compound, space group, case, theory, remark, result, lab value
CaPdSn2, P21/m, -, r²SCAN, -, absolute value of eQV_zz/h at the palladium nucleus 72.1 MHz; highest-frequency Pd NQR line 21.6 MHz, -
Bi2Ge3Te6, R3m, -, r²SCAN + SOC, "The undoped crystal's own electrons and holes change the coefficient by 10 μV/K or more up to 10²⁰ per cm³ at 300 K, up to 10²⁰ at 600 K and up to 10²⁰ at 900 K, and the second set's often at heavier doping and lower temperature too. Those values, of which some even have their sign reversed, hang on the overlap, and on giving electrons and holes the same relaxation time. r2SCAN can close a real gap. HSE06 gives these bands no gap", Seebeck coefficient at zero doping and 300 K with 1/τ(E) ∝ DOS(E) 11 μV/K; Seebeck coefficient at zero doping and 600 K with 1/τ(E) ∝ DOS(E) 22 μV/K; Seebeck coefficient at zero doping and 900 K with 1/τ(E) ∝ DOS(E) 29 μV/K, -
2H-NbSe2, -, -, r²SCAN+rVV10, -, formation energy per atom -1.0 eV atom⁻¹, -
B2 TiNi, Pm-3m, -, vdW-DF2, -, elastic tensor component C33 154 GPa; elastic tensor component C44 37.3 GPa; elastic tensor component C66 37.3 GPa, C44 = 40 GPa (B2)
Fe4Al3Si, P4/mmm, -, GGA-PBEsol, -, lowest optical-branch frequency at the BZ center (negative for an imaginary mode) 139.3 1/cm, -
Be2SiO4, R-3, -, PBE+D3, -, atomic volume 9 Å3/atom, volume = 8.82 Å³/atom (diffraction)
TaCoP, Pnma, -, r²SCAN, -, elastic stiffness C44 152 GPa; elastic stiffness C55 139 GPa; elastic stiffness C66 160 GPa, -
CrSe3, P21/c, -, r²SCAN+rVV10, -, convex hull distance ΔE_hull 4 meV/atom; cohesive energy of the solid 3.48 eV atom⁻¹; ρ 5.40 g/cc, -
NaAgRuF6, P-31c, -, r²SCAN, -, Nv at room temperature 9.9e+19 cm⁻³; energy separation to the next valence band of the same spin 0.04 eV; depth of the opposite-spin valence-band top below the VBM 0.51 eV, -
Y8RhAg2, C2/m, -, r²SCAN, -, formation energy per atom -0.3 eV atom⁻¹, -
Sr2ZrO4, Pbam, -, r²SCAN, -, atomic volume 15 Å3/atom, -
La2P4O13, C2/c, T/K = 300, r²SCAN, -, cubic anharmonic force as a percentage of the harmonic force at classical thermal displacements 13, -
tetragonal TlSe, I4/mcm, -, GGA-PBE, -, unit-cell parameter a 8.254 Å; unit-cell parameter c 7.152 Å, "a = 8.02, c = 7 Å (tetragonal, single crystal, X-ray diffraction)"
Fe3Co, C2/m, -, r²SCAN, -, PDOS(EF) of iron 3d orbitals per eV per atom of Fe 0.30; PDOS(EF) of cobalt 3d orbitals per eV per atom of Co 0.20, -
Ir3Te4Se2, C2/m, -, r²SCAN, -, number of electrons in occupied 4p states per Se atom 4.2; occupied Se 4p band center relative to the Fermi level -4.38 eV, -
příbramite (CuSbSe2), -, "selenium self-interstitial, under the most favorable growth conditions for the defect", r²SCAN+rVV10 with HSE06 band edges, -, E_form at the VBM (q = +2) 1.59 eV; E_form at the VBM (q = +1) 1.36 eV; E_form at the VBM (q = 0) 1.75 eV; E_form at the VBM (q = -1) 3.32 eV; E_form at the VBM (q = -2) 3.66 eV, -
Si5C, I-4m2, -, OFR2, -, atomic volume 16 Å3/atom, -
CaNi2Zn3, P6/mmm, -, r²SCAN, -, plasma energy ħω_p 4.6 eV; root-mean-square Fermi velocity 0.47 ×10⁶ m/s; density of states at the Fermi level for both spins 0.56 per eV per atom; electron-phonon coupling strength 0.32; transport EPC parameter 0.34; energy below which phonons contribute 50% of the transport coupling constant λtr 16 meV, -
RbNdMo2O8, Pbcn, "interstitial O, in the growth that favours it most", r²SCAN with HSE06 band edges, -, E_form at the VBM (q = +2) -0.20 eV; E_form at the VBM (q = +1) 0.84 eV; E_form at the VBM (q = 0) 2.26 eV; E_form at the VBM (q = -1) 5.61 eV; E_form at the VBM (q = -2) 8.43 eV, -
Tl3AsS4 fangite, -, T/K = 300, r²SCAN+rVV10, -, frequency ω at which the normalized cumulative κL of 100 nm grains reaches 50% 18 1/cm; frequency ω at which the normalized cumulative κL of 100 nm grains reaches 90% 86 1/cm, -
CuTa4Te4Se4, F-43m, -, r²SCAN, -, elastic stiffness C11 85.1 GPa; elastic stiffness C12 57.4 GPa; elastic stiffness C44 21.3 GPa, -
ZrPd8, I4/mmm, at 8 GPa, GFN1-xTB (tight binding), -, atomic volume 16 Å3/atom, -
Na3TeF, Pm-3m, (001) in-plane biaxial strain of -2.4%, HSE06, -, ρ 3.601 g/cc; average nearest-neighbor distance 2.494 Å; distance from tellurium to the closest atom in its first coordination shell 3.234 Å; first-shell Te bond distance (max.) 3.298 Å; out-of-plane strain ε⊥ for the (001) orientation 1.400 %, -
TlBa2AgTe3, Cmce, -, r²SCAN+rVV10, -, ρ 6.16 g/cc; cohesive energy of the solid 3.74 eV atom⁻¹, -